We ran PBE on ReZnSr₂O₆ in I4/m and found that its net magnetic moment μ is 0.10 μB per atom. When the (112̄0) surface of TaN in P6̄m2 (5.8 Å thick film) is calculated with LDA (VWN), the electronic DOS in a window of about ±0.2 eV centered on the Fermi energy is 0.573 states/eV per atom. We ran r2SCAN+rVV10 on LiCuO2 in P41212 and found that its calculated E_g is 1.08 eV. We ran PBEsol on VTiSi4 in F222 (remark: without LO-TO splitting) and found that its maximum zone-center phonon frequency (no LO-TO splitting) is 470 cm⁻¹. In the lab, unstrained BN (cubic, F-43m) shows a thermal conductivity of 6 W/(cm K) (polycrystal). In the lab, unstrained BN (hexagonal (α-BN), P63/mmc) shows a thermal conductivity of 2.9 W/(m K) (along c). In the lab, unstrained BN (hexagonal, P63/mmc) shows a thermal conductivity of 400 W/(m K) (in the basal plane). We ran PET-OMat-S (machine-learned potential) on w-BN (-2% equibiaxial strain in (101̄0)) and found that its lowest Γ-point phonon frequency excluding acoustic modes (imaginary reported as negative) is 443.6 cm⁻¹, its orientation-averaged phonon thermal conductivity at 300 K is 787.4 W/(m·K), its in-plane (⊥ c) lattice thermal conductivity at 300 K is 812.8 W/(m·K), its lattice thermal conductivity parallel to c (300 K) is 736.8 W/(m·K) and its isotopically pure lattice thermal conductivity κ_pure at 300 K, averaged over x, y and z is 1412 W/(m·K). In experiments on InAs (F-43m), the band gap is 0.35 eV (298 K). We ran HSE06 on InAs in P3m1 and found that its calculated widest gap in the density of states around E_F is 0.596 eV and its calculated energy gap between occupied and unoccupied states is 0.596 eV. Measurements on PdCl2 (phase not stated) find a formation enthalpy of -45.4 kcal/mol (298 K). We ran r2SCAN+rVV10 on PdCl₂ in Immm and found that its E_form is -0.67 eV/atom. As measured, YPt3 (Pm-3m) has a volume of 16.93 Å³/atom (diffraction). When L12 YPt3 in Pm-3m is calculated with PBEsol, the volume is 16.8 A^3/atom. When NpNa₃K₂O₆ in C2/m is calculated with r2SCAN, the density is 4.27 g/cc and the cohesive energy per atom is 4.40 eV/atom. We ran r2SCAN on BaGe₄ in I4/mmm and found that its α_sol (flat surface) is 35 %, its −ε_1/ε_2 at 800 nm is 0.76, its power reflection coefficient at 800 nm is 66 % and its visible light transmission (VLT) at 10 nm film thickness is 26 %. As measured, unstrained ZnGeN2 (Pna21) has a volume of 11.40 Å³/atom (diffraction). We ran PBEsol on ZnGeN2 in R-3m (-2.4% biaxial strain in the (0001) plane) and found that its volume is 9.2 A^3/atom. When NbSe₂Br₂ in C2/m is calculated with vdW-DF-cx, the net magnetic moment μ is 0.00 μB per atom. When BiLiS₂ in R3̄m is calculated with r2SCAN, the static k value is 180.5. We ran r2SCAN on Cs2Bi2Ga2O7 in P-3m1 and found that its E_form is -1.74 eV/atom. When rock-salt ScP in Fm3̄m is calculated with r2SCAN, the electron-phonon coupling strength λ is 0.102 and the electron mean free path λ (300 K) is 33.76 nm. When Ti2Rh2SnSb in I-42d is calculated with PBEsol, the density is 7.99 g/cc and the total DOS at the Fermi energy is 1.21 per eV per atom.